1. TiTaNiSi5 (No. 123): SevenNet-0 (machine-learned potential) formation energy -0.3 eV atom⁻¹
2. Ca2Mg2Bi3 (C2/m): r2SCAN+rVV10 formation energy -0.7 eV atom⁻¹
3. amorphous SiAlBTiOx (Si:Al:B:Ti = 55:27:11:7): r2SCAN+rVV10 (remark: a learned potential made the glass; the cells have voids) glass-limit thermal conductivity at 300 K from Cahill's formula 1.1 W/(m K), Cahill-Pohl minimum thermal conductivity at high temperature 1.3 W/(m K), longitudinal sound velocity v_l 6.13 km/s, transverse acoustic velocity 3.47 km/s
4. GeSiS4 (I-4), Si vacancy, in the growth that favours it most: r2SCAN with HSE06 band edges (remark: further charges may be stable) formation energy E_f of the defect with charge +2 for a Fermi level at the top of the valence band -0.01 eV, formation energy E_f of the defect with charge +1 for a Fermi level at the top of the valence band 1.20 eV, formation energy E_f of the defect with charge 0 for a Fermi level at the top of the valence band 1.87 eV, formation energy E_f of the defect with charge -1 for a Fermi level at the top of the valence band 4.55 eV, formation energy E_f of the defect with charge -2 for a Fermi level at the top of the valence band 6.99 eV
5. Cs2MgPb (No. 63): SOGGA bulk modulus B_0 11 GPa
6. SrAl2(PO4)2F2 (No. 19), T = 600 K: DFT (r2SCAN) lattice heat conductivity 2.0 W/(m K), isotopically pure lattice thermal conductivity 2.0 W/(m K), lattice contribution to the thermal conductivity with 100 nm grains 1.9 W/(m K), phonon thermal diffusivity D_ph 0.62 mm²/s, isochoric heat capacity Cv 3.14 MJ/(m³ K), anharmonic phonon line width in % of frequency (heat-capacity-weighted average) 3.1
7. (VO)3(AsO4)2·2H2O (P-1): r2SCAN+U arsenic 4p occupation number per atom 1.1, occupied As 4p band center relative to the valence band maximum -6.22 eV, oxygen 2p occupation number per atom 4.9, occupied O 2p band center relative to the valence band maximum -4.07 eV
8. CaSn(BO3)2 (R-3): DFT (r2SCAN) V/N 11 A^3/atom; vs expt.: volume 10.96 Å³/atom (diffraction)
9. trigonal Cs3Sb2Cl9 (No. 164): r2SCAN+rVV10 mean Bader effective charge Q_B of Cs 0.89 e, mean Bader effective charge Q_B of Sb 1.67 e, mean Bader effective charge Q_B of Cl -0.67 e
10. LiNpSb2O8 (No. 65): DFT (r2SCAN) energy above the hull (EAH) 49 meV/atom, energy of cohesion 4.94 eV atom⁻¹, mass density 6.78 g/cm³, spin-orbit-corrected formation energy per atom -2.151 eV atom⁻¹
11. SrNi2Ga2 (Fddd): DFT (PBEsol) average DOS within approximately ±0.2 eV of the Fermi level 0.588 states/eV per atom, total energy with respect to the I4/mmm structure -16.42 meV/atom
12. orthorhombic SiB3 (010)/tetragonal GeO2 (110) heterostructure: r2SCAN+rVV10 with HSE06 band edges valence band offset of SiB3 with respect to GeO2 1.59 eV, conduction band offset of SiB3 with respect to GeO2 0.0288 eV
13. HfCl4 (No. 13): r2SCAN+rVV10 shifted to the HSE06 gap refractive index at 589 nm for light polarized at 35° to a 1.88, refractive index for 589 nm light polarised parallel to the b-axis 1.90, principal refractive index at 589 nm (axis inclined 54° to c) 1.96
14. Zn3O(SO4)2 (No. 11), N dopant on an O site, reduced coordinates (0.13, 0.25, 0.01), position 2e: r2SCAN with HSE06 band edges number of unpaired electrons per defect of charge +1 2, number of unpaired electrons per defect of charge 0 1, number of unpaired electrons per defect of charge -1 0.00
15. Pt3Au2In8 (No. 65): DFT (r2SCAN) reflectivity at 450 nm 62 %, reflectivity at 550 nm 64 %, reflectivity at 633 nm 65 %, reflectivity at 650 nm 65 %
16. C15 ZrIr2: DFT (r2SCAN) N(E_F) with SOC 0.92 per eV per atom, E_coh (SOC) 6.88 eV atom⁻¹